r²SCAN+rVV10 predicts that V3WSe8 (Cm) (at 600 K) has an a-axis lattice thermal conductivity of 1.1 W m-1 K-1, a b-axis lattice thermal conductivity of 15 W m-1 K-1 and a lattice thermal conductivity κl in the c direction of 8.4 W m-1 K-1. r2SCAN meta-GGA gives TiNi2Si3 (I4/mmm) a mean interband ε″ (800–2500 nm) of 27. r2SCAN meta-GGA gives SrAuAl (P213) an Au 5d orbital occupancy per atom of 9.7, a centroid of the occupied Au 5d PDOS (EF = 0) of -5.40 eV, an Al 3p orbital occupancy per atom of 2.8 and a centroid of the occupied Al 3p PDOS (EF = 0) of -2.38 eV. r²SCAN+rVV10 predicts that Ag2RhBr6 (P-31m) has an average net Bader charge per Ag atom of 0.58 e, an average net Bader charge per Rh atom of 0.75 e and an average net Bader charge per Br atom of -0.32 e. rMS-RPBEl gives HfCoSi (Pnma) (ε_biax = +2% in the (010) plane) an electronic density of states near the Fermi level (within about 0.4 eV) of 0.660 states/eV per atom. r2SCAN meta-GGA gives W3Y on amorphous ZrO2 (remark: a learned potential made the glass) a Φm of the separated electrode of 3.08 eV and an unrelaxed W_sep of 3.81 J/m². r2SCAN meta-GGA predicts that LaCo2Ga2 (I4/mmm) has a maximum spin moment within an atomic sphere of 1.35 μ_B. r²SCAN+rVV10 gives amorphous Sb24Se28Te28S20 a volumetric mass density of 5.019 g/cm^3, a mean bond length of 2.622 Å and a formation energy per atom of -0.063 eV atom⁻¹. DFT (PBEsol) gives HfSn2 (I4/mmm) an electronic density of states near the Fermi level (within about 0.2 eV) of 0.865 states/eV per atom, a mean carrier speed at the Fermi energy of 5.111 10⁵ m/s, a direction-averaged ωp of 5.800 eV, an in-plane Drude plasma frequency of 5.880 eV, a Drude ħω_p (c-axis component) of 5.637 eV and a ρ0λ averaged over transport directions of 9.881 10⁻¹⁶ Ω m². r²SCAN with HSE06 band edges gives Pd(i) in hafnium(IV) oxide (Pca21) (growth conditions giving the lowest defect formation energy) (remark: further charges may be stable) a formation energy with the Fermi level at midgap of 5.48 eV. r²SCAN+rVV10 predicts that the Al(110)/Ca3Ti2O7(100) interface, coincidence cell 3 has a shortest interatomic distance across the interface of 1.80 Å and an interface dipole potential of 2.65 eV. r²SCAN+rVV10 gives SiO2-Bi2O3-PbO glass (molar ratio 46.7:19.8:33.5) (remark: a learned potential made the glass) an optical dielectric constant of 3.89 and an εs of 17.3. r²SCAN+rVV10 predicts that NaOs2Br8 (P-1) has an electron density-of-states effective mass of 9.2 m0, an effective density of states in the conduction band at 300 K of 7e+20 cm⁻³, an energy difference from the first conduction band to the next with the same spin of 0.75 eV, a hole eff. mass of 2.6 m0, a mh* (DOS) of 2.3 m0 and an effective density of states in the valence band at 300 K of 8.7e+19 cm⁻³. r2SCAN meta-GGA gives Gd2ThMg (P4/mmm) an unscreened plasma energy of the conduction electrons of 3.06 eV, an energy of the lowest-lying plasmon of 11.76 eV, a localised surface plasmon Q factor (−ε1/ε2) for 633 nm light of 0.30, a fraction of incident sunlight absorbed by an opaque specimen of 34 %, a visible light transmission (VLT) through a 10 nm film of 20 % and a mean interband ε″ (800–2500 nm) of 57. r²SCAN+rVV10 gives Ba2Sr2BiSbO (I4mm) a √⟨u²⟩ per Cartesian component for Ba at 0 K of 0.043 Å, a √⟨u²⟩ per Cartesian component for Sr at 0 K of 0.043 Å, a √⟨u²⟩ per Cartesian component for Bi at 0 K of 0.036 Å, a √⟨u²⟩ per Cartesian component for Sb at 0 K of 0.040 Å and a √⟨u²⟩ per Cartesian component for O at 0 K of 0.070 Å. r2SCAN meta-GGA predicts that CaLaCu2 (P63/mmc) has an ε2^inter(0.5 eV) of 40, an ε2^inter(0.75 eV) of 23, an ε2^inter(1 eV) of 28, an ε2^inter(1.25 eV) of 26, an ε2^inter(1.5 eV) of 24 and an ε2^inter(2 eV) of 11. MS1 gives tungsten monophosphide (Fm-3m) a V/N of 15.0 Å³/atom. In the lab, WP (Pnma) shows a volume of 14.39 Å³/atom (diffraction). B1WC predicts that TiS3 (Cmcm) has a calculated lowest direct band-gap energy E_dir of 1.069 eV. When TiS3 (P21/m) is measured, the band gap is 0.9 eV (77 K, photocurrent spectroscopy). HSE06 hybrid DFT predicts that Vac(Ir) in Ba3Ir(CN)3 (P63/m) has an E(3+/2+) - E_VBM of 0.00 eV, an E_CBM - E(3+/2+) of 1.13 eV, an E(2+/+) - E_VBM of 0.34 eV and an E_CBM - E(2+/+) of 0.79 eV. r2SCAN meta-GGA gives NaBeCrSe3 (Cmcm) a calculated band gap Eg of 1.09 eV. r2SCAN meta-GGA gives Heusler Co2FeGe(111) (a half-occupied layer of Fe termination above Co) a surface energy per unit area of 2.51 J/m². r2SCAN meta-GGA predicts that Sc5P4S (I4/m) has an ε2^inter(3 eV) of 11 and an ε2^inter(5 eV) of 9.0. r2SCAN meta-GGA gives LaSc2Ag (P4mm) a 400–700 nm absorption cross section per volume of a sphere in water in the small-particle limit of 23 μm²/μm³ and a 700–1350 nm absorption cross section per volume of a sphere in water in the small-particle limit of 4.8 μm²/μm³. r2SCAN meta-GGA gives MnRh5Se8 (F-43m) a bulk modulus B of 94 GPa. r²SCAN+rVV10 shifted to the HSE06 gap predicts that KGe2Se4 (Cm) has a refractive index for 589 nm light polarised at an angle of 31° to the a-axis of 2.61, a principal refractive index at 589 nm (axis inclined 25° to c) of 2.69 and a refractive index n along [010] at λ = 589 nm of 2.77. r²SCAN with HSE06 band edges gives Fe(Sc) in KScO2 (R-3m) a free-to-bound emission linewidth at 300 K (hole capture in charge state -1) of 0.64 eV. r2SCAN meta-GGA predicts that In2SnSiP4 (Fmm2) has a phonon cutoff frequency of 490 cm⁻¹, a phonon band center of 220 cm⁻¹, a ΘD from the first moment of the phonon DOS of 422 K, a largest gap in the vibrational density of states (VDOS) of 64 cm⁻¹, a zero-point vibrational energy of 40.9 meV atom⁻¹ and a constant-volume specific heat (Cv, 298 K) of 0.355 J/(g K). r²SCAN+U predicts that LiNiPdF6 (P42nm) has an electron band mass of 9.40 m0. r²SCAN+rVV10 predicts that AgInTeSe (I212121) (at a temperature of 300 K) has a frequency at which the normalised accumulated lattice thermal conductivity for 100 nm crystallites reaches 50% of 31 cm⁻¹ and a frequency at which the normalised accumulated lattice thermal conductivity for 100 nm crystallites reaches 90% of 84 cm⁻¹. r²SCAN+rVV10 gives K6CrP4 (P63mc) an energy above the convex hull of 26 meV atom⁻¹, a cohesive energy per atom of 2.58 eV atom⁻¹ and a ρ_calc of 2.07 g/cm^3. r²SCAN+U gives Tl2WCl2F4 (C2/m) a W spin moment magnitude (with SOC) of 0.87 μ_B. r2SCAN meta-GGA gives the (11-20) surface of Gd3CuSiS7 (P63) (ending in Gd (out of GdS) over Gd, S (out of GdS) and S) a local magnetic moment of the topmost Gd atoms of 6.91 μ_B.